Sn2O(SO4) in P-421c, F on O's site, site 8e at 0.15 0.32 0.44 by DD-RSH-CAM -> (+/-) charge transition level above the VBM 2.88 eV, (+/-) charge transition level below the CBM 2.94 eV
HfZrCo$_2$Zn in Imm2, No. 44, +0.75% axial strain in the [010] direction by HSE12s -> mean density of states in a window of roughly ±0.2 eV centred on E$_F$ 0.564 states/eV per atom, E$_{strained}$ − E$_{unstrained}$ 0.528 meV atom⁻¹, uniaxial tensile stress (negative in compression) 1.529 GPa
nickel(II) formate dihydrate (C$_2$H$_6$NiO$_6$) in P2$_1$/c, No. 14 by r2SCAN+U+rVV10 -> energy separation to the next valence band of the same spin 0.01 eV
D03 Fe$_3$Ga, under +6.75% shear between [001] and [110] by r2SCAN+SOC -> mean density of states in a window of roughly ±0.2 eV centred on E$_F$ 0.699 states/eV per atom, highest spin magnetic moment among all atomic sites 2.639 Bohr magnetons, highest atom-resolved orbital moment m$_L$ in absolute value 0.066 Bohr magnetons [lab value: unstrained Fe3Ga (Fm-3m): ordered moment = 1.7 μB (for Fe)]
MgCdSeS in P1, No. 1 by r²SCAN (remark: doubtful) -> m$_h$* (harmonic average over directions) 0.599 m_0
YScCu$_2$Te$_4$ in P2/m, No. 10 by r²SCAN -> atomic volume 27.4 A^3/atom
wülfingite (zinc(II) hydroxide) by r²SCAN -> high-frequency relative permittivity 2.58, ionic dielectric constant 2.50, refractive index n 1.61, Δn 0.006, R (below E$_g$) 0.054, electronic polarizability 4.31 Å³ per formula unit [lab value: refractive index = 1.58 (wülfingite, at 589 nm, greatest principal value)]
B11 TiAg in P4/nmm by r²SCAN -> NN Ti–Ag separation 2.78 angstrom
zinc-blende gallium(III) phosphide in F$\bar{4}$3m, No. 216, nearest-neighbor Zn$_\text{Ga}$–Vac$_\text{P}$ pair by r²SCAN -> metastable (2+/+) charge transition level above the VBM 0.26 eV, metastable (+/0) charge transition level above the VBM 0.08 eV
YNiZn$_4$ in Pmma, No. 51 by r²SCAN -> energy width ΔE of the hyperbolic window 0.00 eV, avg. Im ε$_{inter}$ for λ from 800 to 2500 nm 41
V5CrRu6 in Cmmm by r²SCAN -> net spin moment 0.49 Bohr magnetons per atom
BaMn$_2$O(PO$_4$)$_2$ in C2, No. 5 by r2SCAN+U (remark: without LO-TO splitting) -> highest optical phonon frequency at Γ 1133 cm⁻¹
ErPt in Pnma, No. 62 by r²SCAN -> imaginary part of the dielectric constant due to interband transitions at 3 eV 15, imaginary part of the dielectric constant due to interband transitions at 5 eV 8.5
farringtonite tribasic magnesium phosphate in P2$_1$/c, No. 14 by r²SCAN -> specific heat capacity at room temperature 0.804 J/(g K)
Cr$_2$Mn$_3$Ga in P4/mmm, No. 123 by r²SCAN -> Weiss constant θ -3380 K
I4/mmm WSi2(001) on I4/mmm SrO2(001) by r2SCAN+rVV10 with HSE06 band edges (remark: this method failed a lab check: a barrier's change between two metals on one substrate) -> n-SBH 3.87 eV, p-SBH 0.833 eV
MgPt4In3 in I4/mmm by r²SCAN -> V$_{zz}$ at the Mg nucleus 0.13 ×10²¹ V/m², EFG asymmetry (Mg) 0.00, Mg quadrupolar coupling constant C$_Q$ (absolute value) 0.634 MHz, highest NQR transition frequency for Mg 0.190 MHz
Zn$_5$Ga$_7$ in C2/m, No. 12 by r²SCAN -> 3d-projected electron count per Zn site in the occupied bands 10, occupied Zn 3d band center relative to the Fermi level -7.89 eV, 4s-projected electron count per Ga site in the occupied bands 1.3, occupied Ga 4s band center relative to the Fermi level -6.10 eV, 4p-projected electron count per Ga site in the occupied bands 2.3, occupied Ga 4p band center relative to the Fermi level -3.92 eV
C$_7$H$_5$NO$_5$Pb in P2$_1$/c, No. 14 by r2SCAN+rVV10 -> convex hull distance ΔE$_{hull}$ 155 meV atom⁻¹, E$_{coh}$ per atom 5.25 eV per atom, theoretical density 3.34 g/cc, formation energy E$_f$ calculated with spin–orbit coupling (SOC) -0.613 eV per atom
Ca$_3$Mg in P4/mmm, No. 123 by r²SCAN -> CIE L* 86, redness (a*) 1, color parameter b* 14, C* value in CIELAB color space 14
TaSnSSe$_3$ in P3m1, No. 156 by rVV10 (remark: without LO-TO splitting) -> highest optical phonon frequency at Γ 302 cm⁻¹
BaSbAs in P2$_1$/m, No. 11 by r2SCAN+SOC -> ΔH$_f$ -0.95 eV per atom
cubic stannic oxide in Pa$\bar{3}$, No. 205 by r²SCAN -> net spin moment 0.00 Bohr magnetons per atom
Cd$_3$AsCl$_2$Br in Pm, No. 6 by HSEsol -> calculated largest energy gap near the Fermi level 1.561 eV, calculated ε(lowest unoccupied) − ε(highest occupied) 1.561 eV